Calculated properties

According to r2SCAN meta-GGA, Cs2KAm2Si4O14 (Cmmm) has an E$_{hull}$ of 2 meV atom⁻¹, an E$_{coh}$ per atom of 5.66 eV/atom, a DOS(E$_F$) of 0.03 per eV per atom, a Sommerfeld parameter γ from the bare DOS at E$_F$ of 1.8 mJ/(mol K²), a theoretical density of 5.06 g/cm3 and a spin-orbit-corrected formation energy per atom of -2.865 eV/atom.
According to r2SCAN meta-GGA, PdPtBi$_2$ (P$\bar{3}$m1) has an E$_{hull}$ of 0.0 meV atom⁻¹, an E$_{coh}$ per atom of 3.88 eV/atom, a DOS(E$_F$) of 0.50 per eV per atom, a Sommerfeld parameter γ from the bare DOS at E$_F$ of 4.76 mJ/(mol K²), a theoretical density of 13.08 g/cm3 and a spin-orbit-corrected formation energy per atom of -0.206 eV/atom.
At the PBEsol+DMFT level, Hf$_2$CoPd$_3$Ge$_3$ (Amm2) (keeping the Ti$_2$CoPd$_3$Ge$_3$ lattice) shows a linear specific heat coefficient γ of 25.074 mJ/(mol K²).
According to r²SCAN, harmonic, Ce2AsO2 (P-3m1) has an upper-to-lower edge frequency ratio of the lowest phonon band gap (r2SCAN, 1 if no gap) of 1.09, a zero-point energy (r2SCAN) of 38.6 meV atom⁻¹ and a r2SCAN vibrational entropy at 298 K of 146.0 J/(mol K).
According to PBEsol+DMFT, TiNi6Bi (P4/mmm) (remark: doubtful: differences from other cells or methods may come from unequal k-meshes, smearings or other settings) has a linear specific heat coefficient γ of 11.720 mJ/(mol K²).
At the PBEsol+DMFT level, Sc$_2$RhZn$_3$ (R$\bar{3}$m) shows a linear specific heat coefficient γ of 11.478 mJ/(mol K²).
At the r2SCAN meta-GGA level, SrRu2O8 (R-3) shows a constant-volume heat capacity (Cv, 50 K) of 68 J/(mol K), a constant-volume heat capacity (Cv, 100 K) of 132 J/(mol K), a constant-volume heat capacity (Cv, 200 K) of 186 J/(mol K), a constant-volume heat capacity (Cv, 298 K) of 213 J/(mol K), a constant-volume heat capacity (Cv, 600 K) of 252 J/(mol K) and a constant-volume heat capacity (Cv, 1000 K) of 265 J/(mol K).
At the PBEsol+DMFT level, LaCoGe2Si (Fmm2) shows a linear specific heat coefficient γ of 4.730 mJ/(mol K²).
At the r2SCAN meta-GGA level, PdSe2S2 (P-1) shows an E$_{hull}$ of 94 meV atom⁻¹, an E$_{coh}$ per atom of 3.13 eV/atom, a DOS(E$_F$) of 0.45 per eV per atom, a Sommerfeld parameter γ from the bare DOS at E$_F$ of 5.30 mJ/(mol K²) and a theoretical density of 5.16 g/cm3.
According to PBEsol+DMFT, PdPtZn$_2$O$_4$ (R$\bar{3}$m) ((2+2) SL) has a linear specific heat coefficient γ of 12.896 mJ/(mol K²).
At the PBEsol+DMFT level, Fe$_2$WCSn (P4/mmm) (biaxially strained by -1% in the (001) plane) shows a linear specific heat coefficient γ of 95.30 mJ/(mol K²).
According to PBEsol+DMFT, ScIrCo$_4$ (F$\bar{4}$3m) has a linear specific heat coefficient γ of 107.58 mJ/(mol K²).
At the r2SCAN meta-GGA level, Pt$_2$Ga$_3$:Ag,Al (4 Ag_Pt per 8 Pt sites, 2 Al_Ga per 12 Ga sites) (remark: it fails the test of stability) shows a relative formation volume of -2.57 %, a formation enthalpy of -0.332 eV/atom and a ΔE vs. competing phases of 0.10 eV/atom.
According to r2SCAN meta-GGA, MgNi$_2$Sn (P6$_3$/mmc) has an E$_{hull}$ of 50 meV atom⁻¹, an E$_{coh}$ per atom of 3.77 eV/atom, a DOS(E$_F$) of 0.58 per eV per atom, a Sommerfeld parameter γ from the bare DOS at E$_F$ of 5.44 mJ/(mol K²), a theoretical density of 7.05 g/cm3 and a spin-orbit-corrected formation energy per atom of -0.197 eV/atom.
At the r2SCAN meta-GGA level, Eu$_2$Ni$_4$GeSi$_3$ (P4mm) shows an E$_{hull}$ of 16 meV atom⁻¹, an E$_{coh}$ per atom of 4.75 eV/atom, a DOS(E$_F$) of 0.89 per eV per atom, a Sommerfeld parameter γ from the bare DOS at E$_F$ of 21.0 mJ/(mol K²) and a theoretical density of 7.28 g/cm3.
According to r2SCAN meta-GGA, NiPt$_2$ (C2/m) has an E$_{hull}$ of 30 meV atom⁻¹, an E$_{coh}$ per atom of 5.43 eV/atom, a DOS(E$_F$) of 0.75 per eV per atom, a Sommerfeld parameter γ from the bare DOS at E$_F$ of 5.28 mJ/(mol K²), a theoretical density of 17.74 g/cm3 and a spin-orbit-corrected formation energy per atom of -0.081 eV/atom.
At the r2SCAN meta-GGA level, TaIr2Zn (Pmmm) shows an E$_{hull}$ of 59 meV atom⁻¹, an E$_{coh}$ per atom of 6.50 eV/atom, a DOS(E$_F$) of 0.41 per eV per atom, a Sommerfeld parameter γ from the bare DOS at E$_F$ of 3.88 mJ/(mol K²), a theoretical density of 17.65 g/cm3 and a spin-orbit-corrected formation energy per atom of -0.573 eV/atom.
According to harmonic phonons in HSE06 (as a correction to r²SCAN's), CdSnAsP (Cc) (element: Sn) has a first phononic band gap edge ratio ω$_{top}$/ω$_{bottom}$ from HSE06 (1 when there is no gap) of 1.09, a vibrational zero-point energy (ZPE) with the HSE06 hybrid functional of 32.1 meV atom⁻¹, a phonon entropy at 298 K calculated with the HSE06 hybrid functional of 142.8 J/(mol K), a lattice heat capacity at 298 K from HSE06 harmonic phonons of 92.8 J/(mol K), a HSE06 Sn-projected mean phonon frequency of 137 cm⁻¹ and a HSE06 mean force constant of Sn of 178 N/m.
According to PET-OMAD-S (machine-learned potential), AgScS2 (P3m1) has a minimum optical phonon frequency ω$_{min}$ at the Γ point (imaginary modes negative) of 64.59 cm⁻¹, an average linear thermal expansion coefficient at room temperature of 9.574 10⁻⁶/K, a linear thermal expansion coefficient perpendicular to the c axis at room temperature of -8.775 10⁻⁶/K, a linear thermal expansion coefficient parallel to the c axis at room temperature of 46.27 10⁻⁶/K, a Grüneisen γ(300 K) of 1.134 and a S at 298.15 K of 140.40 J/(mol K).
According to r2SCAN meta-GGA, BaGe2 (P-3m1) has an E$_{hull}$ of 26 meV atom⁻¹, an E$_{coh}$ per atom of 3.87 eV/atom, a DOS(E$_F$) of 0.10 per eV per atom, a Sommerfeld parameter γ from the bare DOS at E$_F$ of 0.69 mJ/(mol K²) and a theoretical density of 5.60 g/cm3. As measured, BaGe2 (orthorhombic BaSi2 type, Pnma) has a density of 5.14 g/cm³.
At the r2SCAN meta-GGA level, ZrRuIrGa (F$\bar{4}$3m) shows a constant-volume heat capacity (Cv, 50 K) of 23.6 J/(mol K), a constant-volume heat capacity (Cv, 100 K) of 62.0 J/(mol K), a constant-volume heat capacity (Cv, 200 K) of 87.6 J/(mol K), a constant-volume heat capacity (Cv, 298 K) of 94.0 J/(mol K), a constant-volume heat capacity (Cv, 600 K) of 98.4 J/(mol K) and a constant-volume heat capacity (Cv, 1000 K) of 99.2 J/(mol K).
According to r2SCAN meta-GGA, LuPdIn (P$\bar{6}$2m) has an E$_{hull}$ of 0.0 meV atom⁻¹, an E$_{coh}$ per atom of 4.47 eV/atom, a DOS(E$_F$) of 0.70 per eV per atom, a Sommerfeld parameter γ from the bare DOS at E$_F$ of 4.95 mJ/(mol K²) and a theoretical density of 10.58 g/cm3.
At the r2SCAN meta-GGA level, Ca$_2$La$_2$Pd$_{15}$ (R$\bar{3}$m) shows an E$_{hull}$ of 61 meV atom⁻¹, an E$_{coh}$ per atom of 4.42 eV/atom, a DOS(E$_F$) of 0.69 per eV per atom, a Sommerfeld parameter γ from the bare DOS at E$_F$ of 31.0 mJ/(mol K²) and a theoretical density of 9.47 g/cm3.
At the r²SCAN+U level, NdCu3Ru4O12 (Im-3) shows an E$_{hull}$ of 22 meV atom⁻¹, a DOS(E$_F$) of 0.28 per eV per atom, a Sommerfeld parameter γ from the bare DOS at E$_F$ of 13.2 mJ/(mol K²), a theoretical density of 7.38 g/cm3 and a total magnetization excluding 4f moments of 8 μB per formula unit.
At the PBEsol+DMFT level, MnFeGe$_2$ (P4/mmm) (ordered P4/mmm structure with 33% unlike-atom pairs) shows a linear specific heat coefficient γ of 15.116 mJ/(mol K²).
According to PBEsol+DMFT, AgVO$_3$ (Im$\bar{3}$) has a linear specific heat coefficient γ of 3.105 mJ/(mol K²).
At the PBEsol + spin-orbit coupling level, CoTe$_2$ (P$\bar{3}$m1) shows a SC gap of 0.091 meV, a London length λ$_L$ of 53 nm, a SC coherence length (ξ) of 910 nm, a Sommerfeld constant γ including the electron-phonon factor (1 + λ) of 5.0 mJ/(K² mol of formula units), an electronic density of states N(E$_F$) for both spin directions of 0.48 per eV per atom and a ħΩ_p of 4.5 eV. When CoTe2 (Pnnm) is measured, the Sommerfeld coefficient is 12.45 mJ/(mol K²) (below 7 K, from the heat capacity, on a single crystal).
At the PBEsol+DMFT level, BaMn$_2$C$_2$ (I4/mmm) shows a linear specific heat coefficient γ of 30.655 mJ/(mol K²).
At the r2SCAN meta-GGA level, ScHfGa$_4$ (Immm) shows an E$_{hull}$ of 66 meV atom⁻¹, an E$_{coh}$ per atom of 4.12 eV/atom, a DOS(E$_F$) of 0.27 per eV per atom, a Sommerfeld parameter γ from the bare DOS at E$_F$ of 3.84 mJ/(mol K²), a theoretical density of 8.10 g/cm3 and a spin-orbit-corrected formation energy per atom of -0.496 eV/atom.
According to PET-OMAD-S (machine-learned potential), magnesite (MgCO3) (R-3c) (at 5 GPa) has a minimum optical phonon frequency ω$_{min}$ at the Γ point (imaginary modes negative) of 227.9 cm⁻¹, an average linear thermal expansion coefficient at room temperature of 8.058 10⁻⁶/K, a Grüneisen γ(300 K) of 1.150, a heat capacity at constant pressure (300 K) of 74.50 J/(mol K) and a S at 298.15 K of 61.45 J/(mol K). When MgCO3 (R-3c) at ambient pressure is measured, the heat capacity is 75.5 J/(mol K) (298.15 K, evaluated table of thermochemical data). When MgCO3 (calcite type, R-3c) at ambient pressure is measured, the linear thermal expansion coefficient is 11 10⁻⁶/K (mean, one-third of volume expansion). When MgCO3 (magnesite, R-3c) at ambient pressure is measured, the Grüneisen parameter is 1.32 (298 K) and the standard entropy is 65.69 J/(mol K) (298.15 K).
At the PBEsol+DMFT level, TaNbMoP$_3$ (R3) shows a linear specific heat coefficient γ of 7.290 mJ/(mol K²).
At the r2SCAN meta-GGA level, IrCuZnGa (F-43m) shows an E$_{hull}$ of 75 meV atom⁻¹, an E$_{coh}$ per atom of 4.08 eV/atom, a DOS(E$_F$) of 0.37 per eV per atom, a Sommerfeld parameter γ from the bare DOS at E$_F$ of 3.48 mJ/(mol K²), a theoretical density of 12.15 g/cm3 and a spin-orbit-corrected formation energy per atom of -0.232 eV/atom.